[r2SCAN+rVV10] KCaSb (F-43m): density = 2.89 g/cc, energy relative to competing phases = 155 meV per atom, cohesive energy Ec = 2.81 eV/atom
[PBE+D3(BJ)] portlandite (CaH₂O₂), isolated sheet, layer number N = 1: cleaving energy = 0.50 J/m^2
[GGA-PBEsol] sodium barium oxide Na₁₀Ba₂O₇ (Cm): formation enthalpy = -1.47 eV/atom
[r²SCAN] zincblende lithium chloride: high-frequency dielectric constant ε∞ = 2.41 [lab value: LiCl (Fm-3m): electronic permittivity = 2.747]
[GGA-PBEsol] LaNiSn (Pnma): magnetic moment per atom = 0.00 Bohr magnetons per atom
[r²SCAN] PbFeO3 (I4mm): largest site-resolved magnetic moment = 3.51 μB, volume magnetization μ0M = 0.00 T [lab value: PbFeO3 (charge-ordered orthorhombic perovskite superstructure, Cmcm): ordered moment = 3.8 μB (for Fe, 2 K, neutron powder diffraction)]
[optB88-vdW] F8 Ge2 Pb1 Sn1 (P1): calculated VBM–CBM gap = 3.83 eV
[EAM (force field)] Heusler TiPd2Al (Fm-3m): average volume per atom = 16.6 Å³ per atom
[LDA] indium gallium aluminum oxide In₂GaAlO₆ (P-6m2), +3% [11-20] uniaxial strain: calculated direct band gap = 2.279 eV
[GGA-PBEsol] LiHf2Mn3P3 (Amm2): density = 8.70 g/cc, Fermi-level density of states = 0.62 per eV per atom
[GGA-PBEsol] magnesium zinc oxide MgZnO₂ (Cm): Zn–neighbour distance averaged over the 4 closest atoms = 1.983 Å, Mg–neighbour distance averaged over the 4 closest atoms = 1.969 Å
[r2SCAN+rVV10] copper nickel oxide CuNi₄O₅ (C2/m): density = 6.94 g/cc, energy relative to competing phases = 22 meV per atom, cohesive energy Ec = 4.91 eV/atom
[r²SCAN] Sr2RuH4 (P4/mmm): density = 4.45 g/cc, Fermi-level density of states = 0.117 per eV per atom
[r2SCAN+rVV10] Ca1 H1 I1 Se1 (Pnma): largest Brillouin scattering figure of merit n⁷p²/ρv = 623.8 10⁻⁹ m² s/kg, mean refractive index change per unit pressure = 37.57 10⁻³ per GPa, largest stress-optical coefficient = 19 per TPa, maximum acousto-optic figure of merit M2 for longitudinal waves = 70.2 10⁻¹⁵ s³/kg
[r²SCAN] zirconium silicon telluride (P4/nmm): formation enthalpy = -0.90 eV/atom
[GGA-PBEsol] tungsten titanium vanadium silicide WTiV₂Si₄ (Pmm2), (100) biaxial strain, ε = -2.25%: calculated VBM–CBM gap = 0.00 eV
[r2SCAN+rVV10] potassium sodium bismuth fluoride KNa₂BiF₆ (R3): density = 4.35 g/cc, energy relative to competing phases = 61 meV per atom, cohesive energy Ec = 3.94 eV/atom
[r2SCAN+rVV10] lead antimonide Pb₃Sb₂ (R-3m): magnetic moment per atom = 0.00 Bohr magnetons per atom
[HSE] zinc-blende CdTe (F-43m), (110) surface, 9.4 Å film: surface ionisation energy = 5.81 eV [lab value: surface ionisation energy = 5.78 eV ((110) face)]
[LDA] alpha-aluminum hydride, (10-10) biaxial strain, ε = +1%: average volume per atom = 7.8 Å³ per atom [lab value: unstrained AlH3 (Pnnm): volume = 9.52 Å³/atom (293 K, diffraction)]
[r2SCANh] barium palladium hydride Ba₂PdH₄ (P3m1): calculated VBM–CBM gap = 0.89 eV
[PET-OMAD-S (machine-learned potential)] titanium germanide TiGe (P-3m1): average volume per atom = 16.7 Å³ per atom
[HSE06@PBE] Mg1 Se1 Te2 Zn2 (I-4m2): calculated VBM–CBM gap = 2.31 eV
[r²SCAN] rhenium phosphide ReP₂ (Pnnm): average volume per atom = 15.2 Å³ per atom
[PET-OMAD-S (machine-learned potential)] LaAlGe (I41md), +2.4% biaxial strain in the (001) plane: average volume per atom = 23.6 Å³ per atom [lab value: unstrained LaAlGe (I41md): volume = 23.23 Å³/atom (diffraction)]
[r²SCAN] delafossite copper indium oxide: average sound velocity vm = 2.72 km/s, highest acoustic velocity v_max over all propagation directions = 7.39 km/s, minimum acoustic velocity v_min over all propagation directions = 1.71 km/s, polycrystalline specific acoustic impedance ρv_L = 35.1 MRayl, amorphous limit of the lattice thermal conductivity at 300 K from the Cahill model = 0.90 W/m-K
[r²SCAN] BaPtHg intermetallic (Pnma): density = 11.03 g/cc, cohesive energy Ec = 3.45 eV/atom, Fermi-level density of states = 0.281 per eV per atom
[r²SCAN] lanthanum rhodium boride LaRhB (P2₁3): density = 7.85 g/cc, cohesive energy Ec = 5.74 eV/atom, Fermi-level density of states = 0.85 per eV per atom
[GGA-PBEsol] indium oxide (P-3m1) (remark: doubtful): ε(0) = 39.3
[r2SCAN+U] Ba1 Cr1 O6 Te1 (P2₁): formation enthalpy = -1.93 eV/atom
[GGA-PBE] Cd3 Se1 Te2 (I-4m2): GH = 12.86 GPa, E_Hill = 34.83 GPa, stiffness matrix element C11 = 60.63 GPa, stiffness matrix element C12 = 23.53 GPa, stiffness matrix element C13 = 34.78 GPa
[r2SCANh] LiYBr2Cl2 (I-4): average volume per atom = 24.9 Å³ per atom